Compound  Space group  Case  Theory  Remark  Result  experiment
Sc4CoAl  F-43m, No. 216  -  r2SCAN  -  dNN(Sc–Co) 2.55 Å; NN Al–Al separation 2.80 Å; dNN(Sc–Al) 3.00 Å  -
W2ZnSi3  P4mm, No. 99  -  PBEsol  without LO-TO splitting  top zone-centre optical mode 390 1/cm  -
Ti3ON3  I-43m, No. 217  -  r2SCAN  -  R(450 nm) 35 %; R(550 nm) 31 %; R(633 nm) 22 %; R(650 nm) 21 %  -
Ta2NbC2Si  I4mm, No. 107  -  r2SCAN  -  enthalpy of formation -0.38 eV atom⁻¹  -
CsRb2K2P4  C2/m  -  r2SCAN+rVV10  -  density of states effective mass for electrons 1.5 m₀; effective conduction band density of states (300 K) 4.6e+19 cm^-3; splitting between the lowest CB and the next like-spin CB 0.94 eV; effective mass (holes) 1.9 m₀; valence band DOS mass 3.6 m₀; valence-band effective DOS at room temperature 1.7e+20 cm^-3  -
YZrN2  R-3m, No. 166  -  LDA  -  B0 233 GPa  -
ferroelectric LiNbO3  R3c  -  PBE  -  enthalpy of formation -2.57 eV atom⁻¹  formation enthalpy -1342 kJ/mol (rhombohedral, powder, 298 K, oxide melt solution calorimetry with thermochemical cycle)
Mg14MnFeO16  P4/mmm, No. 123  -  r2SCAN+U  -  splitting between the top valence band and the next same-spin band 0.10 eV  -
BaCu2Te2  Pnma, No. 62  -  HSE06+D3  -  V/N 24.4 Å³ per atom  -
clinopyroxene CaCoSi2O6  -  -  HSE06, on the structure from r2SCAN+U  -  ε∞ 3.02  -
Be2ZnH6  Ibam, No. 72  -  r2SCAN shifted to the HSE06 gap  -  RI at 589 nm (along a) 1.81; RI at 589 nm (along b) 1.84; index of refraction along c at a wavelength of 589 nm 1.84  -
Ti2Ag  I4/mmm  Na substituting for Ti, 1 in 18  BEEF-vdW  -  DOS within ~0.4 eV of EF 0.833 states/eV per atom  -
Ti3IrO (110) surface  Cmcm, No. 63  -  r2SCAN  -  workfunction 3.51 eV  -
monazite-type anhydrous calcium sulfate  -  mobile electrons  r2SCAN + spin-orbit coupling  -  absolute Seebeck coefficient S(T = 300 K) at doping level N = 1e+18 cm⁻³ -409 uV/K; absolute Seebeck coefficient S(T = 300 K) at doping level N = 1e+19 cm⁻³ -218 uV/K; absolute Seebeck coefficient S(T = 300 K) at doping level N = 1e+20 cm⁻³ -73 uV/K; absolute Seebeck coefficient S(T = 300 K) at doping level N = 1e+21 cm⁻³ -29 uV/K  -
CsTiI3  C2/c, No. 15  -  r2SCAN+U+rVV10  -  44 component of the elastic stiffness tensor in Voigt notation 1.9 GPa; 55 component of the elastic stiffness tensor in Voigt notation 2.1 GPa; 66 component of the elastic stiffness tensor in Voigt notation 10.4 GPa; 15 component of the elastic stiffness tensor in Voigt notation -0.3 GPa; 25 component of the elastic stiffness tensor in Voigt notation -0.1 GPa; 35 component of the elastic stiffness tensor in Voigt notation 1.1 GPa  -
SrCaZnSbAs  Cmc21  -  r2SCAN and r2SCAN+rVV10  signs depend on the cell's orientation  electronic EO coefficient r42^el 0.38 pm/V; electronic EO coefficient r23^el 0.37 pm/V; electronic EO coefficient r13^el 0.05 pm/V; electronic EO coefficient r51^el 0.05 pm/V; electronic EO coefficient r33^el -1.27 pm/V  -
Ti0.38Zr0.28Y0.21Lu0.13O1.83 glass  -  -  r2SCAN+rVV10  a learned potential made the glass  high-frequency relative permittivity (ε∞) 4.72; total static dielectric constant 23.3  -
GaSnTaS5  P-3  no spin  r2SCAN+rVV10  -  calculated density 5.06 g/cm^3; cohesive energy of the solid 4.60 eV atom⁻¹; DOS at the Fermi level 0.26 per eV per atom  -
Ba2PrOsO6  Fm-3m, No. 225  -  r2SCAN  -  effective mass of electrons 0.71 m₀  -
ZnCdTe2  P-4m2, No. 115  +3% axial strain in the [110] direction  LDA  -  directionally averaged hole effective mass (harmonic mean) 0.134 m₀  -
Ba3Zr2TiO9  P-3m1, No. 164  -  r2SCAN  -  dNN(Ti–O) 1.99 Å; dNN(Zr–O) 2.09 Å; dNN(Ba–O) 2.90 Å  -
barium nickel trioxide  P63mc, No. 186  (10-10)-plane biaxial strain: +2%  r2SCAN  -  directionally averaged hole effective mass (harmonic mean) 2.060 m₀  -
Y3Ag2Al (110) surface  P4/mmm, No. 123  10.1 Å thick layer  LDA  -  workfunction 3.63 eV  -
HfRuPt2  P4/mmm, No. 123  -  r2SCAN  -  average Bader volume of Hf 11.4 Å^3; average Bader volume of Ru 15.5 Å^3; average Bader volume of Pt 17.8 Å^3  -